## Ca₃Fe₃N₅ (P1)
DFT (r2SCAN) results
largest atomic moment: 2.98 μB
magnetisation: 0.00 T

## LiNd₂RuO₆ (P2₁/c)
DFT (r2SCAN) results
remark: may include the filling of a band
voltage for the loosest Li atom: 4.62 V
binding energy of the loosest Li atom: 4.62 eV

## RuTe₈Cl₂ (C2/c)
r2SCAN+rVV10 results
electron effective mass: 0.57 m_e

## I4/mcm Ta2Si(101) on P21/c HfO2(111)
r2SCAN+rVV10 results
shortest distance across: 1.97 Å
interface dipole: 0.259 eV

## AgHg₂ScSe₃S (Cm)
DFT (r2SCAN) results
lowest optical phonon at the zone centre (negative if imaginary): 17.97 cm⁻¹

## melt-quenched amorphous Ge₅Sb₁₇Te₂₀Se₅₈ (at.%)
r2SCAN+rVV10 results
remark: a learned potential made the glass
static dielectric constant: 27.1

## NiGa₂MoO₆ (C2/c)
r2SCAN+U results
electron effective mass: 14.00 m_e

## BaZnMgTe3 (Cmcm)
DFT (r2SCAN) results
lowest optical phonon at the zone centre (negative if imaginary): -57.07 cm⁻¹

## Ba₃PtO₄ (I4/mmm), (001) biaxial strain, ε_∥ = +1%, ε_⊥ = 0
DFT-PBEsol results
lowest optical phonon at the zone centre (negative if imaginary): 27.11 cm⁻¹
mean electronic relative permittivity: 5.622
long-wavelength refractive index (mean over directions): 2.371
birefringence (extraordinary less ordinary index): -0.239

## BaLaAgTe₂S (Cmcm)
r2SCAN+rVV10 results
vibrational free energy (50 K): 19 meV/atom
vibrational free energy (100 K): 12 meV/atom
vibrational free energy (200 K): -16 meV/atom
vibrational free energy (298 K): -56 meV/atom
vibrational free energy (600 K): -224 meV/atom
vibrational free energy (1000 K): -505 meV/atom

## Y₃Cu₄Zn₄ (Immm)
DFT (r2SCAN) results
interband ε2 (0.5 eV): 111
interband ε2 (0.75 eV): 57
interband ε2 (1 eV): 33
interband ε2 (1.25 eV): 23
interband ε2 (1.5 eV): 14
interband ε2 (2 eV): 7.3

## TiRh₇ (Fm-3m)
GFN1-xTB (tight binding) results
lowest optical phonon at the zone centre (negative if imaginary): 104.1 cm⁻¹

## BaCl₄ (P-1)
r2SCAN+rVV10 results
formation energy: -1.9 eV/atom

## 2H-CuScO2 (P63/mmc), N on O's site
hybrid DFT (HSE06) results
remark: further charges may be stable
transition level above valence band (0/-1): 0.67 eV
transition level below conduction band (0/-1): 2.99 eV

## Ag₁.₂₆₇Cu₀.₇₃₃ZnSnS₄ (I-42m), disordered solid solution
DFT (r2SCAN) results
mean nearest neighbour distances (Ag–S): 2.52 Å
mean nearest neighbour distances (Cu–S): 2.31 Å

## Rh₃B₂ (R-3c)
DFT (r2SCAN) results
plasma frequency: 4.33 eV
rms Fermi velocity: 4.46 ×10⁵ m/s
resistivity times mean free path: 12.4 ×10⁻¹⁶ Ω m²
lowest plasma frequency: 4.31 eV
highest plasma frequency: 4.37 eV
resistivity times mean free path along best axis: 12.1 ×10⁻¹⁶ Ω m²

## Ti₄GeC₂S (P-6m2)
DFT (r2SCAN) results
mean interband ε2 from 800 to 2500 nm: 34

## Ba₄Bi₂O₉ (P-1), (01-1) surface plane
DFT (r2SCAN) results
remark: may be polar
surface energy: 0.7 J/m2

## C₁₂H₁₂N₆O₂ (P2₁/c)
r2SCAN+rVV10 shifted to the HSE06 gap results
refractive index at long wavelengths: 1.83
electronic permittivity: 3.35
refractive index at 589 nm: 1.90
birefringence at long wavelengths: 0.406
birefringence at 589 nm: 0.489
Abbe number: 15

## BaGe₇P₁₂ (R-3), Pb incorporated on the Ge sublattice (6-fold site), doped with 7.14% lead
DFT-PBEsol results
computed widest gap near the Fermi level: 0.732 eV
computed gap between filled and empty levels: 0.732 eV
experimental value: undoped BaGe7P12 (R-3): band gap 1.6 eV (powder, diffuse reflectance)

## LaAg (Cmcm)
DFT (r2SCAN) results
interband ε2 (0.5 eV): 77
interband ε2 (0.75 eV): 53
interband ε2 (1 eV): 39
interband ε2 (1.25 eV): 28
interband ε2 (1.5 eV): 20
interband ε2 (2 eV): 10

## Mg2Pb5S5Se2 (Cm), -3% uniaxial strain along [010]
DFT (r2SCAN) results
volume: 25 Å³/atom

## RbLa₂AuS₄ (Cmcm)
r2SCAN+rVV10 results
energy above hull: 46 meV/atom
cohesive energy: 5.04 eV/atom
density: 5.32 g/cm³
formation energy with spin-orbit coupling: -1.868 eV/atom

## mullite-type PbAlO(BO₃)
optB88-vdW results
bulk modulus: 85 GPa